compound; symmetry; system; functional; remark; result; experimental value
trigonal CuCoSb2; P-3m1; -; r2SCAN; -; "shear modulus 44.2 GPa; Young's modulus 116 GPa; Poisson ratio 0.32; density 8.52 g/cm³; hydrostatic bulk modulus 105 GPa; universal anisotropy index 0.16"; -
orthorhombic Al3PAsSb; C222; under uniaxial strain of -3% in the [010] direction; r2SCAN; -; "lowest optical phonon at the zone centre (negative if imaginary) 80.64 cm⁻¹; mean lattice thermal conductivity at 300 K 30.34 W/(m K); mean lattice thermal conductivity at 300 K with a single isotope of each element 30.85 W/(m K)"; -
hexagonal Re2GdBa3O9; P63/mmc; T = 300 K; r2SCAN; -; "lattice thermal conductivity 1.5 W/(m K); isotopically pure lattice thermal conductivity 1.5 W/(m K); lattice thermal conductivity in 100 nm grains 1.4 W/(m K); lattice thermal diffusivity 0.65 mm²/s; isochoric heat capacity 2.34 MJ/(m³ K); heat capacity weighted anharmonic linewidth percent of frequency 4.8"; -
Mg6Cu16Si7-type Ni16Nb6Ge7; -; -; r2SCAN; -; states at the Fermi level 0.64 per eV per atom; -
wurtzite silicon carbide; -; +2.4% (11-20) biaxial strain; r²SCAN+D4; -; "energy relative to the unstrained cell 20.88 meV/atom; mean in-plane stress, positive in tension 13.07 GPa"; -
tetragonal Mg4KSb3; P4/mmm; neutral antimony vacancy defect (8-fold site), supercell of 32 atoms; LDA; doubtful; "net spin moment of the cell 0.000 μB; largest spin moment on one atom 0.000 μB"; -
Ruddlesden–Popper gadolinium titanium oxysulfide; -; -; r2SCAN; -; distance to the next valence band of its spin 0.00 eV; -
monoclinic Pd5Sb3; C2/c; -; r2SCAN; -; volume 18 Å³ per atom; -
NbOI2; C2; electrons; r²SCAN+SOC; The undoped crystal's own electrons and holes change the coefficient by 10 μV/K or more up to 10¹⁸ per cm³ at 900 K, and the second set's often at heavier doping and lower temperature too. Those values hang on the gap, and on giving electrons and holes the same relaxation time. r2SCAN usually makes a gap too narrow. HSE06 gives these bands a gap of 1.61 eV; "Seebeck coefficient at 300 K (doping 1e+18 per cm³) -601 μV/K; Seebeck coefficient at 300 K (doping 1e+19 per cm³) -404 μV/K; Seebeck coefficient at 300 K (doping 1e+20 per cm³) -210 μV/K; Seebeck coefficient at 300 K (doping 1e+21 per cm³) -41 μV/K"; -
orthorhombic CrPSe3; Pnma; -; r²SCAN+rVV10 shifted to the HSE06 gap; -; "refractive index at 589 nm (along a) 3.45; refractive index at 589 nm (along b) 3.97; refractive index at 589 nm (along c) 3.70"; -
triclinic Mo6EuS8; -; (010) facet, outermost layer half a layer of Eu, subsurface S; r2SCAN; -; surface energy 0.6 J/m²; -
P21/c Pt5Se4(001) on Pnma CaH2(100); -; -; r²SCAN+rVV10; -; "shortest distance across 1.61 Å; interface dipole 1.43 eV"; -
tetragonal AlAgSiSe4; I-4; silicon vacancy defect, at the allowed chemical potentials that minimize its formation energy; r²SCAN+rVV10 with HSE06 band edges; further charges may be stable; "formation energy with Fermi level at valence band top (charge -3) 7.63 eV; formation energy with Fermi level at valence band top (charge -4) 10.32 eV"; -
tetragonal GaZn4Cu4; I4/mmm; -; r2SCAN; -; "nearest neighbours (Cu–Cu) 2.57 Å; nearest neighbours (Zn–Zn) 2.58 Å; nearest neighbours (Cu–Ga) 2.63 Å"; -
rhombohedral Cu3Sr; R-3m; -; PBEsol; -; "elastic constant C13 21.18 GPa; elastic constant C33 93.57 GPa; elastic constant C44 14.15 GPa; Drude plasma energy (mean over directions) 5.214 eV; Drude plasma energy (in the basal plane) 6.056 eV; Drude plasma energy (along c) 2.865 eV"; -
orthorhombic germanium disulfide; -; gallium-on-germanium substitution, Wyckoff position 8a (0, 0, 0); r²SCAN+rVV10 with HSE06 band edges; further charges may be stable; emission width at 300 K (electron capture at charge 0) 0.52 eV; -
SnGe2Sb; Imma; -; r²SCAN+rVV10; -; formation energy 0.1 eV per atom; -
tetragonal TaNO; I41md; -3% (001) biaxial strain; optB88-vdW; -; volume 13 Å³ per atom; unstrained TaNO (P21/c): volume 10.66 Å³/atom (diffraction)
LaSc2S4; Cmcm; -; r2SCAN; -; volume 21 Å³ per atom; -
hexagonal In3AgPdIrY3; P-6; -; r2SCAN; -; "nearest neighbours (Ag–In) 2.82 Å; nearest neighbours (Pd–In) 2.84 Å; nearest neighbours (Ir–In) 2.90 Å; nearest neighbours (Y–Ir) 2.93 Å"; -
tetragonal Cu2CaF8; I422; -; r2SCAN; signs depend on the cell's orientation; ions' part of the Pockels coefficient (r41) -0.84 pm/V; -
trigonal lithium hexathiohypodiphosphate; P-3m1; -; r2SCAN; without LO-TO splitting; highest zone-center phonon frequency 609 cm⁻¹; -
tetragonal Ni2LaSi2N; I4/mmm; -; HSE06; -; calculated band gap 0.0 eV; -
LuMn2; Cmcm; -; r²SCAN+DMFT at 600 K with a fixed double counting; -; "resistivity's change with a tenth of the assumed scattering rate 3 %; paramagnet's power factor at 600 K by DMFT 0.4 μW/(cm K²); paramagnet's electronic thermal conductivity at 600 K by DMFT 9.9 W/(m K)"; -